{"compound": "rhombohedral Fe₈InTi₃", "space_group": "No. 160", "method": "r²SCAN", "mean Bader charge (Ti) [e]": 1.28, "mean Bader charge (Fe) [e]": -0.48, "mean Bader charge (In) [e]": 0.03}
{"compound": "ε-Cu3Sn", "space_group": "Pmmn", "system": "dilute Ca solute", "method": "r²SCAN", "remark": "it replaces Sn", "heat of solution at saturation [eV]": 1.79, "change of volume [Å³ per solute atom]": 7.8}
{"compound": "monoclinic C₈H₈BrNO₂", "space_group": "No. 14", "method": "r2SCAN+rVV10", "nearest neighbours (C–H) [Å]": 1.08, "nearest neighbours (C–O) [Å]": 1.22, "nearest neighbours (C–N) [Å]": 1.33, "nearest neighbours (C–C) [Å]": 1.38, "nearest neighbours (C–Br) [Å]": 1.90}
{"compound": "trigonal BiCsNa₂", "space_group": "No. 164", "method": "r2SCAN+rVV10", "nearest neighbours (Na–Bi) [Å]": 3.19, "nearest neighbours (Cs–Na) [Å]": 3.73}
{"compound": "orthorhombic Cu₄Ge₂La", "space_group": "No. 65", "method": "r²SCAN", "resistivity times mean free path along worst axis [×10⁻¹⁶ Ω m²]": 14.8}
{"compound": "goethite (FeHO₂)", "space_group": "No. 62", "system": "at T = 300 K", "method": "r2SCAN+U", "lattice thermal conductivity [W/(m K)]": 14, "isotopically pure lattice thermal conductivity [W/(m K)]": 14, "lattice thermal conductivity in 100 nm grains [W/(m K)]": 8.3, "lattice thermal diffusivity [mm²/s]": 4.6, "isochoric heat capacity [MJ/(m³ K)]": 2.97, "heat capacity weighted anharmonic linewidth percent of frequency": 1.7, "experimental value": "thermal conductivity = 2.91 W/(m K) (goethite, polycrystal, 298 K)"}
{"compound": "triclinic O₅SeTa", "space_group": "No. 1", "method": "r²SCAN", "remark": "signs depend on the cell's orientation", "electrons' part of the Pockels coefficient (r22) [pm/V]": 1.26, "electrons' part of the Pockels coefficient (r53) [pm/V]": -0.56, "electrons' part of the Pockels coefficient (r51) [pm/V]": 0.53, "electrons' part of the Pockels coefficient (r11) [pm/V]": -0.63, "electrons' part of the Pockels coefficient (r62) [pm/V]": -0.54, "electrons' part of the Pockels coefficient (r43) [pm/V]": 0.29}
{"compound": "Mg14MnBi", "space_group": "P-6m2", "method": "r²SCAN", "mean Bader charge (Mn) [e]": -3.66, "mean Bader charge (Bi) [e]": -2.55}
{"compound": "Ta4RhSi", "space_group": "P4/mcc", "method": "r²SCAN", "interband ε2 (0.5 eV)": 74, "interband ε2 (0.75 eV)": 53, "interband ε2 (1 eV)": 40, "interband ε2 (1.25 eV)": 36, "interband ε2 (1.5 eV)": 31, "interband ε2 (2 eV)": 24}
{"compound": "tetragonal AgCuSn", "space_group": "No. 139", "method": "r²SCAN", "volume [Å³ per atom]": 18}
{"compound": "geikielite (MgO₃Ti)", "space_group": "No. 148", "method": "AFQMC on the volume (with the RPA's size correction)", "bulk modulus by AFQMC [GPa]": 162.8, "volume by AFQMC [Å³ per atom]": 10.24, "correction by AFQMC to the volume [%]": 0.1, "experimental value": "bulk modulus = 161 GPa (single crystal, high-pressure single-crystal X-ray diffraction), volume = 10.26 Å³/atom (diffraction)"}
{"compound": "bilayer of SiAs₂", "method": "r2SCAN+rVV10", "work of separation [J/m²]": 0.295, "shear stiffness [GPa/nm]": 14.1, "gap between the layers' outermost nuclei [Å]": 1.44}
{"compound": "tetragonal CdCu₂F₈", "space_group": "No. 97", "method": "r2SCAN + SOC", "valence spin splitting [meV]": 0.00, "conduction spin splitting [meV]": 2, "conduction spin splitting coefficient α [eV Å]": 0.11}
{"compound": "cubic MoNa₂O₄", "space_group": "No. 227", "method": "HSE", "calculated least direct gap [eV]": 6.00, "experimental value": "optical gap = 4.57 eV (absorption edge from [F(R)hv]^2 plot, UV-Vis diffuse reflectance)"}
{"compound": "tetragonal AuGe₂Y₂", "space_group": "No. 127", "method": "r²SCAN", "mean Bader charge (Y) [e]": 1.64, "mean Bader charge (Au) [e]": -1.16, "mean Bader charge (Ge) [e]": -1.06}
{"compound": "Cd5ZnSe3Te3", "space_group": "P3m1", "method": "r²SCAN", "volume [Å³ per atom]": 31}
{"compound": "cubic F₆PdTl₂", "space_group": "No. 225", "system": "-0.75% uniaxial strain parallel to [110]", "method": "HSE", "calculated smallest direct gap [eV]": 3.054}
{"compound": "monoclinic Cu₂S₂SiTe₂Zn", "space_group": "No. 5", "system": "zinc vacancy, in the growth limit that most favours this defect", "method": "r2SCAN with HSE06 band edges", "formation energy with Fermi level in mid gap [eV]": 0.34}
{"compound": "ScPtGa", "space_group": "P-62m", "system": "W substituting for Sc, 16.7% W", "method": "HSE", "density of states within about 0.4 eV of the Fermi level [states/eV per atom]": 0.343}
{"compound": "cubic MnRh₅S₈", "space_group": "No. 216", "method": "r²SCAN", "other spins edge below the valence band top [eV]": 0.03, "other spins edge above the conduction band bottom [eV]": 0.47}
{"compound": "triclinic FeMgO₇P₂", "space_group": "No. 2", "method": "r2SCAN+U and HSE06", "static permittivity": 7}
{"compound": "tetragonal Fe₂O₉Sr₃Ti", "space_group": "No. 123", "method": "r2SCAN+U", "mean Bader basin volume (Sr) [Å³]": 15.2, "mean Bader basin volume (Fe) [Å³]": 6.7, "mean Bader basin volume (Ti) [Å³]": 6.5, "mean Bader basin volume (O) [Å³]": 12.1}
{"compound": "tetragonal GaPd₁₂Y₃", "space_group": "No. 123", "method": "r²SCAN", "mean Bader charge (Y) [e]": 1.73, "mean Bader charge (Pd) [e]": -0.49, "mean Bader charge (Ga) [e]": 0.67}
{"compound": "rhombohedral Ca₆Mg₇", "space_group": "No. 166", "method": "r²SCAN", "interband ε2 (0.5 eV)": 100, "interband ε2 (0.75 eV)": 35, "interband ε2 (1 eV)": 20, "interband ε2 (1.25 eV)": 13, "interband ε2 (1.5 eV)": 8.5, "interband ε2 (2 eV)": 3.8}
{"compound": "LiTaO2", "space_group": "P63/mmc", "method": "r²SCAN", "vibrational free energy (50 K) [meV/atom]": 70, "vibrational free energy (100 K) [meV/atom]": 69, "vibrational free energy (200 K) [meV/atom]": 63, "vibrational free energy (298 K) [meV/atom]": 50, "vibrational free energy (600 K) [meV/atom]": -24, "vibrational free energy (1000 K) [meV/atom]": -179}
{"compound": "tetragonal Ag₃Ca₂Ga₄Sn", "space_group": "No. 115", "method": "r²SCAN", "mean Bader basin volume (Ca) [Å³]": 15.1, "mean Bader basin volume (Ag) [Å³]": 24.2, "mean Bader basin volume (Ga) [Å³]": 20.8, "mean Bader basin volume (Sn) [Å³]": 25.7}
{"compound": "rhombohedral Co₃PtSc₂", "space_group": "No. 166", "method": "LDA", "density of states within about 0.2 eV of the Fermi level [states/eV per atom]": 0.946, "spin polarisation near the Fermi level [%]": -38.89, "largest spin moment on one atom [μB]": 1.084}
{"compound": "HfN(100) [Fm3̄m] covered by LaS(100) [Fm3̄m]", "method": "r2SCAN+rVV10", "work of separation [J/m²]": 1.00, "shortest distance across [Å]": 2.76, "contact potential [eV]": -0.0815}
{"compound": "cubic Yb", "space_group": "No. 229", "method": "r²SCAN", "nearest neighbours (Yb–Yb) [Å]": 3.53}
{"compound": "Cr2RhC", "space_group": "R-3m", "method": "r2SCAN + SOC", "magnetic anisotropy constant [MJ/m³]": 1.00, "magnetic anisotropy energy [meV per magnetic atom]": 0.14}
{"compound": "Cu2MgCr4S8", "space_group": "R-3m", "method": "r²SCAN", "hole mass (in the ab plane) [m_e]": 3.3, "hole mass (along c) [m_e]": 1.7}
{"compound": "orthorhombic Co₂IrNi₃Rh₂", "space_group": "No. 69", "method": "r²SCAN", "net moment [μB per atom]": 1.1}